First-principles data

- cobalt metastannate [#148]: r2SCAN+U bulk modulus 174 GPa
- Mg3HfTi2N6 [C2/m]: DFT (PBEsol) bulk modulus 205 GPa
- RhPd₄Pt₅ [#123]: r2SCAN meta-GGA bulk modulus 226 GPa
- LaYNi₂Si₄ [#38]: r2SCAN meta-GGA bulk modulus 122 GPa
- HfNi2B2 [C2/c]: r2SCAN meta-GGA bulk modulus 236 GPa
- LaCoNi₂ [#166]: r2SCAN meta-GGA bulk modulus 98 GPa
- GaH2(BH4) [C2/c]: r2SCAN+rVV10 bulk modulus 10 GPa
- scheelite lutetium lithium fluoride: r2SCAN meta-GGA bulk modulus 96 GPa; vs experiment: bulk modulus = 85 GPa (tetragonal I4_1/a, Birch-Murnaghan fit to experimental P-V data)
- LaRu2As2 [I4/mmm]: DFT (PBEsol) bulk modulus 116 GPa
- Ti₂V₃Fe [#166]: r2SCAN meta-GGA bulk modulus 170 GPa
- 3R-copper indium oxide: r2SCAN+U bulk modulus 139 GPa
- CSe2 [P42/mnm]: r2SCAN+D3(BJ) bulk modulus 5 GPa
- CrW₂CN₂ [#139]: PET-OMat-S (machine-learned potential) bulk modulus 321 GPa
- RbKAl₂Si₂ [#99]: r2SCAN meta-GGA bulk modulus 22 GPa
- Y₂MnC₄ [#2]: r2SCAN meta-GGA bulk modulus 126 GPa
- RbK₂AgAl₄O₈ [#19]: r2SCAN+rVV10 bulk modulus 88 GPa
- palmierite-type Ba₃Nb₂O₈ [#166]: r2SCAN meta-GGA bulk modulus 74 GPa
- MgRhCo₂C [#123]: DFT (PBEsol) bulk modulus 218 GPa
- strontium magnesium diphosphate [#14]: r2SCAN meta-GGA bulk modulus 68 GPa
- Sr₂MgPd₄Si₃ [#115]: r2SCAN meta-GGA bulk modulus 95 GPa
- eta-Ti₄Cu₂O: r2SCAN meta-GGA bulk modulus 166 GPa
- La₆PtAg₅ [#65]: r2SCAN meta-GGA bulk modulus 60 GPa
- zinc-blende indium monoantimonide [#216]: optB88-vdW bulk modulus 38 GPa; vs experiment: bulk modulus = 48.1 GPa (single crystal, 0 K, ultrasonic pulses)
- lithium calcium aluminium fluoride (LiCAF): r2SCAN meta-GGA bulk modulus 75 GPa